Simulation summary

BaCa2Zr2O7 in Imm2, orthorhombic; DFT (r2SCAN); V/N: 15 Å³/atom
MgGa5AlN2P5 in P1, triclinic, dopants far apart; hybrid DFT (HSE06) (remark: doubtful: it includes the strain energy of another functional's geometry); energy of the pair relative to the two isolated defects: -1.240 eV
Mg2Si2As3P in C2, monoclinic, P vacancy (V_P), at the allowed chemical potentials that minimize its formation energy; r²SCAN with HSE06 band edges (remark: further charges may be stable); formation energy (charge +3, Fermi level at VBM): 1.65 eV; formation energy (charge +2, Fermi level at VBM): 1.82 eV; formation energy (charge +1, Fermi level at VBM): 1.85 eV; formation energy (charge 0, Fermi level at VBM): 2.71 eV; formation energy (charge -1, Fermi level at VBM): 3.86 eV; formation energy (charge -2, Fermi level at VBM): 6.21 eV
InRhF6 in R-3; hybrid DFT (HSE06); theoretical electronic band gap: 3.9 eV
Sc2IrGe2 in C2/m, monoclinic; DFT (r2SCAN); theoretical electronic band gap: 0.0 eV
perovskite CoInO3 in Pnma, orthorhombic, non-spin-polarized; r²SCAN+U; theoretical electronic band gap: 1.8 eV
NaInS2 in I-42d, tetragonal; evGW0; theoretical electronic band gap: 3.9 eV [measured: NaInS2 (R-3m): band gap = 2.3 eV]
TaPt2 in Cmcm, orthorhombic; DFT (PBEsol); V/N: 16 Å³/atom [measured: volume = 15.90 Å³/atom (diffraction)]
Cs5BiMo4O16 in C2/c; DFT (r2SCAN); Mo 4d electron count per atom (filled states): 3.5; band center ε_4d − E_VBM of occupied Mo states: -3.41 eV; O 2p electron count per atom (filled states): 4.8; band center ε_2p − E_VBM of occupied O states: -1.81 eV
Pd4AuSb in C2/m, monoclinic; DFT (r2SCAN); Drude plasma energy ħΩ_p: 5.23 eV; √⟨v_F²⟩: 6.49 ×10⁵ m/s; ρλ: 12.6 ×10⁻¹⁶ Ω m²; plasma frequency along the direction where it is lowest: 4.23 eV; maximum plasma energy ħω_p: 6.03 eV; ρλ along the most favorable axis: 9.75 ×10⁻¹⁶ Ω m²
F-43m ZnTe(111)B on Immm CsO(010); r²SCAN+rVV10; W_sep: 0.752 J m⁻²; shortest interatomic distance across the interface: 1.88 Å; dipole potential step across the interface: 1.97 eV
La3Pt2Si3(041) surface in Cmcm, orthorhombic; DFT (r2SCAN); surface energy σ: 1.1 J m⁻²